crystal & space group & method & vibrational entropy at 50 K [J/(mol K)] & vibrational entropy at 100 K [J/(mol K)] & vibrational entropy at 200 K [J/(mol K)] & vibrational entropy at 298 K [J/(mol K)] & vibrational entropy at 600 K [J/(mol K)] & vibrational entropy at 1000 K [J/(mol K)] & expt. \\
\hline
NaV(SO4)2 & C2/m & r²SCAN+U & 17 & 59 & 142 & 211 & 371 & 509 & - \\
α-cristobalite-type beryllium difluoride (BeF2) & - & r2SCAN & 5.4 & 15.3 & 35.4 & 52.8 & 93.6 & 128.7 & BeF2 (phase not stated): standard entropy = 53 J/(mol K) (298 K) \\
M'-YTaO4 & P2/c & r2SCAN & 6.6 & 27.0 & 73.8 & 114.6 & 203.4 & 276.0 & standard entropy = 115.6 J/(mol K) (M' monoclinic, powder, 298 K, cryogenic heat capacity measurements) \\
monoclinic aminosuccinic acid (C$_{4}$H$_{7}$NO$_{4}$) & P2$_{1}$, monoclinic & r²SCAN+rVV10 & 16 & 50 & 109 & 160 & 293 & 432 & - \\
C8H5KO4 & Pca21 & r²SCAN+rVV10 & 29 & 76 & 157 & 223 & 394 & 565 & - \\
Ru2O3F3 & R-3 & r2SCAN & 8.0 & 34.4 & 100.0 & 156.0 & 277.6 & 374.4 & - \\
monoclinic digallium pentatelluride (Ga$_{2}$Te$_{5}$) & C2/m, monoclinic & r²SCAN+rVV10 & 60.2 & 137.9 & 243.6 & 310.1 & 429.8 & 518.7 & - \\
orthorhombic CsYZnTe$_{3}$ & Cmcm, orthorhombic & r²SCAN+rVV10 & 55.8 & 128.4 & 221.4 & 279.0 & 382.2 & 458.4 & - \\
hexagonal Fr$_{3}$Fe$_{2}$Cl$_{9}$ & P6$_{3}$/mmc, hexagonal & r²SCAN+U+rVV10 & 112 & 249 & 447 & 575 & 813 & 990 & - \\
antiperovskite Co$_{3}$InN & - & r2SCAN & 6.5 & 33.5 & 87.0 & 127.5 & 207.5 & 269.5 & - \\
rhombohedral Mg$_{3}$ZnO$_{4}$ & R$\bar{3}$m, rhombohedral & r2SCAN & 2.4 & 18.4 & 72.8 & 126.4 & 246.4 & 344.0 & - \\
triclinic SrVMoO$_{6}$ & P1, triclinic & r²SCAN+U & 16.2 & 52.2 & 123.3 & 184.5 & 317.7 & 425.7 & - \\
Gd2OS2 & P21/c & r2SCAN & 14.0 & 46.0 & 104.0 & 146.5 & 228.5 & 291.0 & - \\
BaRhGe3 & I4mm & r2SCAN & 21.5 & 70.5 & 143.0 & 190.0 & 275.5 & 339.0 & - \\
orthorhombic CuGaTeS & I2$_{1}$2$_{1}$2$_{1}$, orthorhombic & r2SCAN & 19.2 & 52.4 & 105.6 & 142.0 & 209.2 & 259.6 & - \\
rhombohedral perovskite lanthanum cobaltate (LaCoO3) & - & r²SCAN+U & 6.5 & 25.0 & 67.5 & 103.5 & 180.5 & 241.5 & - \\